Computed values

According to DFT (r2SCAN), MgPd$_{3}$B (P4/mbm, tetragonal) has a worst-axis ρ$_{0λ}$ of 16.7 ×10⁻¹⁶ Ω m².

At the r²SCAN+rVV10 level, Bi$_{2}$SnTe$_{4}$ (R$\bar{3}$m, rhombohedral) (remark: without LO-TO splitting) shows a highest optical phonon frequency at Γ of 143 1/cm. As measured, it has a highest zone-centre phonon of 131 cm⁻¹ (single crystal, Raman at 514 nm).

At the r²SCAN shifted to the HSE06 gap level, Np(P$_{2}$S$_{6}$)$_{2}$ (I4$_{1}$/a, tetragonal) shows a refractive index n (λ → ∞) of 2.30, an ε$_{inf}$ of 5.30, a RI at 589 nm of 2.49, a long-wavelength Δn of 0.226, a Δn at 589 nm of 0.306 and an energy at which direct absorption first reaches 1 per micrometre of 2.28 eV.

According to r²SCAN shifted to the HSE06 gap with spin–orbit coupling, CaPbSe2 (P4/mmm) has a refractive index n (λ → ∞) of 3.81, an ε$_{inf}$ of 14.5, a RI at 589 nm of 3.86, a long-wavelength Δn of 0.184, a Δn at 589 nm of 0.150 and an energy at which direct absorption first reaches 1 per micrometre of 0.44 eV.

According to DFT (r2SCAN), BaCo$_{2}$GeAs (I4mm, tetragonal) has an ω$_{p}$ of 2.90 eV, a root-mean-square Fermi velocity of 3.64 ×10⁵ m/s, a ρ$_{0}$ × λ of 22.2 ×10⁻¹⁶ Ω m², a lowest Drude plasma frequency of 1.55 eV, a largest principal plasma frequency of 3.38 eV and a best-axis ρλ of 16.4 ×10⁻¹⁶ Ω m².

At the r²SCAN+rVV10 level, Pu$_{2}$OSeBr$_{2}$ (Pmc2$_{1}$, orthorhombic) shows a hole effective mass along the a axis of 6.3 mₑ and a hole mass parallel to the c-axis of 16 mₑ.

At the DFT (r2SCAN) level, Ag2Zn3 (Immm) shows a mean Bader charge on silver atoms of -0.20 e and a mean Bader charge on zinc atoms of 0.13 e.

According to DFT (r2SCAN), InSiO$_{3}$ (P$\bar{3}$1m, trigonal) has a m$_{h}$ (∥ ab) of 2.9 mₑ and a hole mass parallel to the c-axis of 0.26 mₑ.

According to DFT (r2SCAN), Sr$_{4}$MnN$_{4}$ (Pnma, orthorhombic) has a conduction-band effective mass of 8.10 mₑ.

According to DFT (r2SCAN), LaPt$_{2}$Ga$_{5}$ (Immm, orthorhombic) has an elastic shear modulus of 44.9 GPa, a tensile modulus of 118 GPa, a Poisson ratio (ν) of 0.31, a ρ$_{calc}$ of 9.78 g/cm³, a bulk modulus −V(∂P/∂V) of 106 GPa and a universal anisotropy index A^U of 0.21.

According to r²SCAN+rVV10, Cu$_{2}$O(SeO$_{3}$)$_{2}$ (Pba2, orthorhombic) has an E$_{f}$ of -0.67 eV atom⁻¹.

According to DFT (PBEsol), Mg$_{2}$Ni$_{2}$Al (Immm, orthorhombic) has a density of states N(E) averaged over approximately E$_{F}$ ± 0.2 eV of 0.444 states/eV per atom.

According to r²SCAN+rVV10 and r²SCAN, orpiment (diarsenic trisulfide) has a frequency of the strongest IR mode of 282 1/cm, an absolute infrared intensity of the most intense band of 515 km/mol, a total IR intensity of 1155 km/mol and a wavenumber of the highest-lying longitudinal polar phonon of 396 1/cm.

At the r²SCAN+U level, ZnNi2SbO6 (R3) shows a ratio of bulk to shear moduli (K/G) of 2.67, a compressional wave velocity of 6.50 km/s, a transverse speed of sound of 3.25 km/s, a v$_{m}$ of 3.65 km/s, a T$_{D}$ of 498 K and a κ$_{ph}$,min of 1.5 W m-1 K-1.

At the DFT (r2SCAN) level, ScTa$_{2}$Ga$_{4}$ (I4/mmm, tetragonal) shows an electron-phonon resistivity at 300 K of 29.9 μΩ-cm.

According to DFT (r2SCAN), Zr$_{6}$VGa$_{2}$ (P$\bar{6}$2m, hexagonal) has an ε$_{2}$^inter(3 eV) of 17 and an ε$_{2}$^inter(5 eV) of 8.5.

According to DFT (r2SCAN), Li$_{3}$CdGa (P2$_{1}$/m, monoclinic) has an ε$_{2}$^inter(3 eV) of 12 and an ε$_{2}$^inter(5 eV) of 3.4.

At the DFT (r2SCAN) level, AgAuZn$_{3}$ (Cmcm, orthorhombic) shows an ε$_{1}$ at 633 nm of -18 and an ε$_{2}$ at 633 nm of 20.

According to PET-OMAD-S (machine-learned potential), AgIn$_{2}$Au (I4mm, tetragonal) has a min. optical phonon freq. at Γ (imag. as negative) of 46.25 1/cm.

According to DFT (r2SCAN), Ta2V3B6 (Cmmm) has a K$_{0}$ of 291 GPa.

At the HSE06 with spin–orbit coupling level, n-type carriers in Sr$_{3}$InP$_{3}$ (Pnma, orthorhombic) shows a (PF/τ)_max (300 K, abs(S) ≥ 100 μV/K) of 6.2 ×10¹⁰ W/(m K² s).

At the DFT (r2SCAN) level, Sr2Ag2Sn3 (C2/m) shows a worst-axis ρ$_{0λ}$ of 23.9 ×10⁻¹⁶ Ω m².

At the r²SCAN and r²SCAN+rVV10 level, SbPS (P1) (remark: signs depend on the cell's orientation) shows an electro-optic tensor element r$_{42}$ of 0.37 pm/V, an electro-optic tensor element r$_{12}$ of -0.31 pm/V, an electro-optic tensor element r$_{32}$ of 0.18 pm/V, an electro-optic tensor element r$_{61}$ of -0.18 pm/V, an electro-optic tensor element r$_{23}$ of -0.16 pm/V and an electro-optic tensor element r$_{51}$ of -0.07 pm/V.

At the DFT (r2SCAN) level, YbBe$_{2}$Si$_{2}$ (P4/nmm, tetragonal) shows a volume-normalised absorption cross-section of a small spherical particle in water over 400–700 nm of 13 μm²/μm³ and a volume-normalised absorption cross-section of a small spherical particle in water over 700–1350 nm of 5.1 μm²/μm³.